Measured properties

BaZrO3 (Pm-3m, 5 atoms per cell, powder X-ray diffraction) | lab-measured | unit cell volume 73.45 Å³, or 14.69 Å³ per atom
SmNiAsO (P4/nmm, Z = 2, 295 K, powder X-ray diffraction) | lab-measured | unit cell volume 130 Å³, or 16.25 Å³ per atom
Na2ThF6 (β2, hexagonal, P321, Z = 1) | lab-measured | unit cell volume 118.4 Å³, or 13.16 Å³ per atom
CaCO3 (calcite, R-3c, hexagonal axes, Z = 6, 298 K, powder XRD) | lab-measured | unit cell volume 367.4 Å³, or 12.25 Å³ per atom
ZnSnP2 (chalcopyrite, I-42d, Z = 4, 298 K) | lab-measured | unit cell volume 361.1 Å³, or 22.57 Å³ per atom
Ba3Yb2O5Cl2 (I4/mmm, 24 atoms per cell, single crystal, 200 K, single-crystal X-ray diffraction) | lab-measured | unit cell volume 462.2 Å³, or 19.26 Å³ per atom
CuH6BrN2 (C2/c, 40 atoms per cell, 100 K, diffraction) | lab-measured | unit cell volume 452 Å³, or 11.30 Å³ per atom
LaAl2 (Fd-3m, 24 atoms per cell, powder XRD) | lab-measured | unit cell volume 541 Å³, or 22.54 Å³ per atom
Cs2Pt3S4 (Fmmm, Z = 4, diffraction) | lab-measured | unit cell volume 943.8 Å³, or 26.22 Å³ per atom
HfC (fcc, Fm-3m, 8 atoms per cell) | lab-measured | unit cell volume 99.77 Å³, or 12.47 Å³ per atom
ThCu2 (AlB2 type, P6/mmm, 3 atoms per cell) | lab-measured | unit cell volume 57.87 Å³, or 19.29 Å³ per atom
SrCu2GeS4 (P32, 24 atoms per cell, diffraction) | lab-measured | unit cell volume 499.4 Å³, or 20.81 Å³ per atom
C4H12N2Br (P21/c, Z = 4, 100 K, diffraction) | lab-measured | unit cell volume 696.4 Å³, or 9.16 Å³ per atom
Na2Ca3Si3O10 (C2/c, 72 atoms per cell, diffraction) | lab-measured | unit cell volume 990.9 Å³, or 13.76 Å³ per atom
NaNbCu2S4 (Ama2, 32 atoms per cell, 150 K, diffraction) | lab-measured | unit cell volume 748.9 Å³, or 23.40 Å³ per atom
Cl (Cmce, 8 atoms per cell, 113 K, diffraction) | lab-measured | unit cell volume 230.9 Å³, or 28.86 Å³ per atom